First-principles data

| formula | space group | case | method | remark | result | experiment |
|---|---|---|---|---|---|---|
| Sr3ZrSi2O9 | P21/c | - | DFT (r2SCAN) | - | stiffness coefficient c44 58.2 GPa; stiffness coefficient c55 61.3 GPa; stiffness coefficient c66 47.4 GPa; stiffness coefficient c15 15.5 GPa; stiffness coefficient c25 4.5 GPa; stiffness coefficient c35 2.8 GPa | - |
| Cs₂TlBr₃ | C2/m, no. 12 | - | r²SCAN+rVV10 | - | E_hull 49 meV atom⁻¹; cohesive energy of the solid 3.03 eV/atom; ρ_calc 4.57 g/cm^3; heat of formation with spin-orbit effects included -1.612 eV/atom | - |
| C₁₀H₇N₃ | P-1, no. 2 | - | r²SCAN+D3(BJ) | - | cell parameter a 6.616 angstrom; b lattice parameter 6.854 angstrom; c lattice constant 9.374 angstrom; ρ_calc 1.397 g/cm^3; mean distance to the closest neighbouring atom 1.149 angstrom; minimum distance from H to its nearest neighbors 1.013 angstrom | - |
| scheelite-type SrCrO₄ | - | vacancy on the Cr sublattice (VCr), in the growth limit that most favours this defect | r²SCAN with HSE06 band edges | - | formation energy in the -3 charge state with the Fermi level at the valence band maximum 16.67 eV; formation energy in the -4 charge state with the Fermi level at the valence band maximum 20.76 eV | - |
| YMg14Fe | Amm2 | - | DFT (r2SCAN) | - | formation enthalpy 0.07 eV/atom | - |
| AgPbBi | C2/m | - | DFT (r2SCAN) | doubtful: the cells may differ in a second way, such as a distortion that only some of them made, so their differences needn't come from the stated change | frequency of the lowest Γ-point optical mode (negative values denote imaginary frequencies) 29.38 cm-1 | - |
| MgCuAg₂ | I-4m2, no. 119 | - | DFT (r2SCAN) | - | plasma energy 8.69 eV; rms Fermi velocity ⟨v_F²⟩^(1/2) 12.9 ×10⁵ m/s; ρλ 8.53 ×10⁻¹⁶ Ω m²; lowest free-carrier plasma energy 8.49 eV; largest intraband plasma frequency 9.07 eV; figure of merit ρλ along the optimal transport axis 7.76 ×10⁻¹⁶ Ω m² | - |
| ScAlN₂ (010) [wurtzite (10-10)] on top of CdAs₂O₆ (10-12) | - | - | r²SCAN+rVV10 with HSE06 band edges | - | valence band lineup (film measured from the substrate) 2.39 eV; conduction band lineup (film measured from the substrate) 2.38 eV | - |
| BaYAlTiO6 | Cm | - | DFT (r2SCAN) | - | volume 11.5 Å³ per atom | - |
| Rb₄Np₃S₁₀ | I4/mmm, no. 139 | - | r²SCAN+rVV10 | - | Rb 4p orbital occupancy per atom 6.0; occupied Rb 4p band centre relative to EF -10.28 eV; Np 6d orbital occupancy per atom 2.7; Np 5f orbital occupancy per atom 4.0; occupied Np 5f band centre relative to EF -1.38 eV; S 3p orbital occupancy per atom 4.5 | - |
| Zr3Al2 | P4/mbm | - | DFT (r2SCAN) | - | L* 71; a* value 0.00; CIELAB b* -1; C* (CIELAB color) 1 | - |
| SnPt₂S₂Se₄ | P3m1, no. 156 | uniaxially strained by -0.75% along [0001] | SOGGA11 | - | calculated energy band gap 0.00 eV | - |
| full-Heusler Co₂MnAl | - | (111) facet, outermost layer a half-occupied layer of Co, subsurface Al and, on the other side, outermost layer a half-occupied layer of Co, subsurface Mn | DFT (r2SCAN) | - | average surface energy 2.65 J m⁻²; mean direction-averaged surface stress (tensile positive) 0.3 N/m | - |
| CdHg₃S₃Se | R3m, no. 160 | - | DFT (LDA) | - | volume 25.2 Å³ per atom | - |
| Nb₅Te₈ | C2/m, no. 12 | - | r²SCAN+rVV10 | - | Fermi-level density of states g(EF) in the presence of SOC 0.34 per eV per atom | - |
| La₃GaBr₃ | Pm-3m, no. 221 | - | r²SCAN+rVV10 | - | La 5d PDOS at EF (states/eV/La atom) 0.35; La 4f PDOS at EF (states/eV/La atom) 0.098; Ga 4s PDOS at EF (states/eV/Ga atom) 0.003; Ga 4p PDOS at EF (states/eV/Ga atom) 0.18; Br 4p PDOS at EF (states/eV/Br atom) 0.006 | - |
| Ag3In2GaSe6 | C2 | - | LMBJ | - | calculated largest gap near EF 1.181 eV; calculated ε(lowest unoccupied) − ε(highest occupied) 1.181 eV | - |
| Fm-3m Th(110) on P63mc AlN(11-20), fit 3 | - | - | r²SCAN+rVV10 with HSE06 band edges | this method failed a lab check: a barrier's change between two metals on one substrate | Schottky barrier Φn 2.45 eV; Schottky barrier Φp 3.19 eV | - |
| Tl₃In₂Cl₂Br₃ | Cm, no. 8 | -1.2% (001) biaxial strain | DFT (r2SCAN) | without LO-TO splitting | highest optical phonon frequency at Γ 127 cm-1 | - |
| Tl₂BaTe₂ | R-3m, no. 166 | - | r²SCAN+rVV10 | - | formation enthalpy -1.03 eV/atom | - |
| In₂GaSn₃ | Cmmm, no. 65 | - | DFT (r2SCAN) | - | imaginary part of the interband dielectric function at 0.5 eV 138; imaginary part of the interband dielectric function at 0.75 eV 113; imaginary part of the interband dielectric function at 1 eV 89; imaginary part of the interband dielectric function at 1.25 eV 58; imaginary part of the interband dielectric function at 1.5 eV 37; imaginary part of the interband dielectric function at 2 eV 22 | - |
| TcTe₂O₆ | P-42₁m, no. 113 | - | DFT (r2SCAN) | - | total magnetic moment per atom 0.00 Bohr magnetons per atom | - |
| Ga₂Te₅ | Cmc2₁, no. 36 | uniaxially strained by +1.6% along [100] | GW (G0W0@r²SCAN) | - | calculated smallest valence-to-conduction band gap at the same k-point 1.456 eV | Ga2Te5 (I4/m): smallest direct gap 1.36 eV (film, optical absorption corrected for scattering) |
| Sn₂V₂CGe₃ | Pmm2, no. 25 | - | AM05 | doubtful: it includes the strain energy of another functional's geometry | formation enthalpy 0.55 eV/atom | - |
| Al₃AsSb₂ | Pmm2, no. 25 | - | DFT (r2SCAN) | - | frequency of the lowest Γ-point optical mode (negative values denote imaginary frequencies) 54.26 cm-1; isotropic average of the lattice thermal conductivity tensor at 300 K 36.87 W/mK; orientation-averaged phonon thermal conductivity at 300 K for isotopically pure material 37.88 W/mK | - |
| Fe₅Ga | Cmmm, no. 65 | - | DFT (r2SCAN) | - | mean vibrational wavenumber of the Fe sublattice 213 cm-1; mean vibrational wavenumber of the Ga sublattice 180 cm-1 | - |
| CuVO₃ | Cm, no. 8 | - | DFT (r2SCAN) | - | Cu 3d orbital occupancy per atom 9.6; copper 3d band centre (filled states only, valence band top at zero) -1.03 eV; V 3d orbital occupancy per atom 3.0; vanadium 3d band centre (filled states only, valence band top at zero) -4.80 eV; O 2p orbital occupancy per atom 4.9; oxygen 2p band centre (filled states only, valence band top at zero) -4.85 eV | - |
| BaTe₂ | C2/m, no. 12 | - | r²SCAN+rVV10 | - | cohesive energy of the solid 3.78 eV/atom; ρ_calc 5.61 g/cm^3; heat of formation with spin-orbit effects included -1.364 eV/atom | - |
| Sb₄O₄(SO₄)(OH)₂ | Pca2₁, no. 29 | vacancy on the O sublattice (VO), on the 4a site, fractional coordinates 0.12, 0.49, 0.59 | r²SCAN with HSE06 band edges | further charges may be stable | ZPL energy for hole capture by the +1 charge state 2.33 eV; lattice relaxation energy for hole capture by the +1 charge state 1.82 eV; mean phonon energy of the q → q + 1 hole-capture transition with q = +1 36 meV; crossing-point barrier for nonradiative multiphonon hole capture by the center in charge state +1 0.04 eV | - |
| MnFeGe | Pmmn, no. 59 | pressure: 6 GPa | DFT-PBEsol | - | total magnetic moment per atom 1.54 Bohr magnetons per atom | - |
| GaAlPAs | R3m, no. 160 | uniaxially strained by -1% along [0001] | DFT (r2SCAN) | - | E(ε) − E(0) 1.067 meV atom⁻¹; uniaxial tensile stress (negative in compression) -1.556 GPa | - |
| Ni₃Cu | Pm-3m, no. 221 | - | DFT (r2SCAN) | - | local magnetic moment on Ni 0.62 Bohr magnetons | - |